Computed values

GaY3Se2 (Immm) was studied in DFT-HSE06, where its computed energy band gap equals 0.00 eV. Within N12-SX, filled beta-cristobalite-type CsTaN2 (Fd-3m) is found to have a computed energy band gap of 3.26 eV. In the lab, it shows a band gap of 2.2 eV (powder, diffuse reflectance). Within PBEsol+DMFT, NbIrCuAl (P4/nmm) is found to have a computed energy band gap of 0.00 eV. An isolated sheet of CoMn2O6 (P-31m) (2 layers) was studied in HSE06+D3(BJ), where its computed energy band gap equals 2.82 eV. V6O7F5 (P1) was studied in DFT-HSE06, where its computed energy band gap equals 1.54 eV. Within DFT (LDA), C4HClN2S2 (P21/c) (at 1 GPa) is found to have a computed energy band gap of 1.26 eV. ordered Cd0.75Zn0.25P2 (P21) was studied in DD-r2SCANH with spin-orbit coupling, where its computed energy band gap equals 2.09 eV. NiB2SiO6 (R-3) was studied in DFT-r2SCAN, where its computed energy band gap equals 3.24 eV. IrMnBaAs2 (I-4m2) was studied in DFT-HSE06, where its computed energy band gap equals 0.00 eV. Within DFT-HSE06, Rb2P2S6 (Immm) is found to have a computed energy band gap of 2.74 eV. Within DFT-HSE06, CuNi3Co3 (Cm) is found to have a computed energy band gap of 0.00 eV. VZr3N4 (Pm-3m) was studied in DFT-HSE06 (remark: not the ground state), where its computed energy band gap equals 0.00 eV. Within DFT-r2SCAN, Mg2CaSb2 (P-3m1) (+0.5% uniaxial strain along [11-20]) is found to have a computed energy band gap of 1.14 eV. Pt3Pd5Mo4 (C2) was studied in DFT-r2SCAN, where its computed energy band gap equals 0.00 eV. In2PmPrTe4 (P2/m) was studied in DFT-HSE06 (remark: 4f levels left out), where its computed energy band gap equals 0.08 eV. OsMnEuP2 (I-4m2) was studied in DFT-r2SCAN, where its computed energy band gap equals 0.00 eV.